Compound	Space group	System	Method	Remark	Result	experimental value
ZrSiC2	P3m1	-	PET-MAD-S 1.6 (machine-learned potential)	-	volume 13 Å³ per atom	-
α-bismuth triselenide	-	two-dimensional (2D) nanosheet, 1 ML	PBE+D3(BJ)	-	cleavage energy 0.4 J/m²	-
MgHgCl₃	Immm	-	r²SCAN+rVV10	-	density 4.25 g/cm³; energy above competing phases 159 meV/atom; cohesive energy 2.77 eV/atom	-
fluorite calcium difluoride	-	+0.5% axial strain in the [001] direction	r²SCAN	-	volume 13 Å³ per atom	unstrained CaF2 (Fm-3m): volume 13.59 Å³/atom (298 K, diffraction)
TaWAl₄	P4/mmm	-	GGA-PBEsol	-	theoretical band gap 0.0 eV	-
Ru₂AlGe	Fm3̄m	-	r²SCAN	-	formation energy -0.5 eV per atom	-
NaLiMn3S4	Fmm2	-	r²SCAN	-	volume 22 Å³ per atom	-
Li₃Cr₃V₂S₈	P3̄m1	transition: Curie	r²SCAN fit to orders	-	Curie-Weiss temperature by the fit to orders -293 K	-
tungsten aluminium boride (WAlB)	Cmcm	-	PBEsol, Reuss's bound at 300 K	-	Reuss bulk modulus at 300 K by PBEsol 228.8 GPa	-
Sc₃Cr₂O₃Cl₉	P3̄	-	r²SCAN+rVV10	-	shear modulus 18 GPa; Young's modulus 46 GPa	-
GdMn₂H₆	F4̄3m	-	r²SCAN	-	largest atomic moment 6.89 μB; magnetisation 0.00 T; lead of parallel spins over the best other order -17 meV per magnetic atom	-
LaBr₃(ClO₂)₂	P1̄	-	r²SCAN+rVV10	without LO-TO splitting	highest zone-center phonon 820 cm⁻¹	-
B2AlN3	I-4m2	-	GGA-PBEsol	-	elastic Debye temperature 1362 K	-
BaYPb	Pnma	(001) surface	GGA-PBE	-	work function 2.5 eV	-
vanadium diboride (VB₂)	P6/mmm	in the TaB₂ lattice	GGA-PBE	-	lowest optical phonon at the zone centre (negative if imaginary) 310.9 cm⁻¹	-
β′-AgCd	-	-2.4% axial strain in the [111] direction	r²SCAN	-	density of states within about 0.2 eV of the Fermi level 0.238 states/eV per atom; mean Fermi velocity 16.02 10⁵ m/s; Drude plasma energy (mean over directions) 9.344 eV; Drude plasma energy (in the basal plane) 9.301 eV; Drude plasma energy (along c) 9.428 eV; resistivity times mean free path, ρλ (mean over directions) 9.025 10⁻¹⁶ Ω m²	-
SrGa₄	I4/mmm	-	r²SCAN+rVV10	-	density 5.90 g/cm³; energy above competing phases -56 meV/atom; cohesive energy 3.31 eV/atom; states at Fermi level 0.16 per eV per atom	-
MgCd2S3	P3m1	-	GGA-PBEsol	-	bulk modulus 60 GPa	-
A-type lanthanum(III) oxide	-	(0001) biaxial strain, ε = -1.2%	GGA-PBEsol	-	strain normal to the (0001) plane 1.543 %	-
tin dibromide (SnBr₂)	P6₃/m	-	r²SCAN+rVV10	-	density 4.85 g/cm³; energy above competing phases -208 meV/atom; cohesive energy 2.97 eV/atom	SnBr2 (Pnma): density 4.92 g/cm³, cohesive energy 2.71 eV per atom (heats of formation)
MgSiO3	Pbcn	-	r²SCAN	-	volume 11 Å³ per atom	volume 10.76 Å³/atom (298 K, diffraction)
TiMo₂C₂	R3̄m	-	GGA-PBEsol	-	density 7.80 g/cm³; states at Fermi level 0.58 per eV per atom	-
ScMgCo4	F-43m	-	r²SCAN	-	formation energy -0.2 eV per atom	-
gallium orthoniobate (GaNbO₄)	C2/m	-	an independent-particle absorption spectrum (r²SCAN, shifted to HSE06's gap)	-	birefringence at 589 nm 0.074; refractive index at 589 nm 2.06; theoretical height of the onset of absorption above the band gap 0.38 eV	-
NaMn2O4	C2/m	-	r²SCAN	-	density 4.69 g/cm³; cohesive energy 4.66 eV/atom	-
LiNbO₂F₂	I4̄m2	-	r²SCAN+rVV10	-	volume 12 Å³ per atom	-
tolbachite (copper dichloride)	-	two-dimensional (2D) nanosheet, 3 layers thick	PBE+D3(BJ)	-	cleavage energy 0.2 J/m²	-
Li₅Zr₂	R3̄m	-	GGA-PBEsol	-	lowest optical phonon at the zone centre (negative if imaginary) 86.54 cm⁻¹; resistivity from phonons at 300 K (in the basal plane) 80.25 μΩ cm; resistivity from phonons at 300 K (along c) 75.02 μΩ cm; electron-phonon coupling constant λ 0.701; electrons' mean free path at 300 K 2.345 nm	-
K₂Mn₂(SeO₃)₃	R3m	-	r²SCAN+U	-	density 3.86 g/cm³; energy above competing phases -2 meV/atom	-
LiMg2Ir	Fm-3m	-	r²SCAN	-	mean ε2 of the transitions between bands from 800 to 2500 nm 30.1; mean absorption of a small sphere in water from 700 to 1350 nm 4.3 μm² per μm³; mean absorption of a small sphere in water from 400 to 700 nm 20.1 μm² per μm³	-
Ca₂LaBiO₆	Pc	-	GGA-PBE	-	theoretical least direct gap 2.41 eV	-
B2 YZn	Pm3̄m	(001) biaxial strain, ε = +2%	GGA-PBEsol	-	phonon-limited resistivity at 300 K 65 μΩ cm	unstrained YZn (β' (ordered beta-brass type), Pm-3m): resistivity 30 μΩ cm (single crystal, 298 K, approximate value)